Ba1 O8 P2 Re1 (space group C2/m, monoclinic) | r2SCAN meta-GGA | total magnetic moment per atom 0.00 μB per atom
K1 Ni3 Sn5 (space group P6/mmm, hexagonal) | r2SCAN meta-GGA | theoretical band-gap energy 0.00 eV
C1 N2 Ta1 W2 (space group P-6m2, hexagonal) | DFT (PBEsol) | electronic density of states near the Fermi level (within about 0.2 eV) 0.299 states/eV per atom | GH 252.0 GPa | modulus of elasticity (Hill average) 623.1 GPa | stiffness matrix element C11 717.3 GPa | stiffness matrix element C12 211.0 GPa | stiffness matrix element C13 205.9 GPa
C1 N1 Na1 O1 (space group R3m, rhombohedral), -1% biaxial strain in the (11-20) plane | r2SCAN meta-GGA | V/N 13.6 Å3/atom [experiment: unstrained C1 N1 Na1 O1 (R3m): volume 13.93 Å³/atom (diffraction)]